Computed values

- CsCl-type ScSb: r2SCAN energy above hull 452 meV/atom, cohesive energy 3.95 eV/atom, states at Fermi level 0.78 per eV per atom, unenhanced Sommerfeld coefficient 3.66 mJ/(mol K²), density 5.84 g/cm³, formation energy with spin-orbit coupling -0.670 eV/atom [lab value: ScSb (Fm-3m): cohesive energy = 774 kJ/mol (heats of formation), formation enthalpy = -224 kJ/mol, or -1.161 eV/atom (298 K, direct synthesis calorimetry)]